First-principles data

Mg2Zn2As3 (space group No. 12) by DFT-HSE06 -> calculated band gap E_g 0.6 eV
Sr3Sb2 (space group No. 164) by r2SCAN+rVV10 -> energy above the convex hull 26 meV per atom, E_coh per atom 3.52 eV atom⁻¹, theoretical density 4.41 g cm⁻³, heat of formation with spin-orbit effects included -1.231 eV atom⁻¹
orthorhombic ZnSb by DFT-HSE06 -> bulk modulus K 54 GPa; vs lab value: bulk modulus = 54.8 GPa (roughly, at 300 K, from ultrasonic elastic constants)
LiPuF4 (space group No. 88) by DFT-r2SCAN -> energy above the convex hull 46 meV per atom, E_coh per atom 5.20 eV atom⁻¹, theoretical density 6.86 g cm⁻³, heat of formation with spin-orbit effects included -3.785 eV atom⁻¹
Rb4Nb2OS10 (space group No. 29) by r2SCAN+rVV10 -> ratio of bulk modulus to shear modulus 2.18, longitudinal sound velocity v_L 3.22 km/s, sound velocity v_T (shear mode) 1.72 km/s, average acoustic velocity 1.92 km/s, Debye temp. 192 K, κ_L,min 0.42 W/(m·K)
In0.3125Al0.3125Ga0.375Sb/InSb0.8125As0.1875 heterojunction, (001) orientation, at the in-plane lattice constant of In0.3125Ga0.6875Sb by HSE06 + SOC (remark: a layer has next to no gap) -> electron barrier from In0.3125Al0.3125Ga0.375Sb into InSb0.8125As0.1875 -0.570 eV, hole barrier from In0.3125Al0.3125Ga0.375Sb into InSb0.8125As0.1875 -0.166 eV, calculated energy gap of In0.3125Al0.3125Ga0.375Sb 0.750 eV, calculated energy gap of InSb0.8125As0.1875 0.015 eV
C17H10F5FeNO (space group No. 4) by r2SCAN+rVV10 -> ΔH_f -0.3 eV atom⁻¹
BaAlF6 (space group R-3m) by DFT-r2SCAN -> perceptual lightness L* 12
Sr3ZnO4 (space group No. 65) by DFT-r2SCAN -> number of electrons in occupied 3d states per Zn atom 10, mean energy of the filled zinc 3d states measured from the valence band edge -5.14 eV, number of electrons in occupied 2p states per O atom 5.3, mean energy of the filled oxygen 2p states measured from the valence band edge -1.12 eV
MgZr2Pt4Zn (space group R-3m), R-3m order with 50% unlike pairs by DFT-HSE06 -> density of electronic states g(E) within roughly 0.4 eV on either side of the Fermi level 0.378 states/eV per atom
CsLiBeH4 (space group No. 11) by DFT-r2SCAN -> energy above the convex hull 3 meV per atom, E_coh per atom 2.57 eV atom⁻¹, theoretical density 2.36 g cm⁻³
Sr2NiTeO6 (space group No. 87) by DFT-HSE06 -> calculated E_g^dir 3.80 eV, calculated E_gap with SO coupling 3.80 eV; vs lab value: Sr2NiTeO6 (C2/m): optical gap = 3.97 eV (at room temperature, by diffuse reflectance, on a powder), band gap = 3.97 eV (powder, diffuse reflectance)
La2Zr2O7 (space group Fd-3m), interstitial La by r2SCAN with HSE06 band edges (remark: further charges may be stable) -> zero-phonon line for hole capture in charge state +1 4.03 eV, relaxation energy for hole capture in charge state +1 0.85 eV, average phonon energy ⟨ħω⟩ for hole trapping at a defect of charge +1 62 meV, classical barrier for nonradiative hole capture in charge state +1 2.99 eV, PL band maximum ħω_max for radiative capture of a VBM hole in charge state +1 3.18 eV, emission linewidth at 300 K for hole capture by the +1 charge state 0.59 eV
Y4Bi2SbSe (space group No. 10) by r2SCAN+rVV10 -> unscreened free-electron (Drude) plasma energy 3.48 eV, lowest unscreened intraband plasma energy over electric-field directions 3.41 eV, lowest volume plasmon energy E_p 0.88 eV, width of the transparency window above the plasmon 0.00 eV, fraction of incident sunlight absorbed by an opaque specimen 62 %, light transmittance τ_v of a 10 nm layer 38 %
C15H12MoN2O6 (space group P-1) by r2SCAN+rVV10 shifted to the HSE06 gap -> calculated energy difference ΔE (absorption onset minus band gap) 0.05 eV, direct-transition absorption onset at α = 10 × 10⁴ cm⁻¹ 2.04 eV, theoretical maximum power conversion efficiency of a 0.5 μm thick solar cell from direct absorption 23.6 %
AgPb/a-Al2O3 interface by r2SCAN with HSE06 band edges (remark: a learned potential made the glass; doubtful) -> p-type SBH 4.33 eV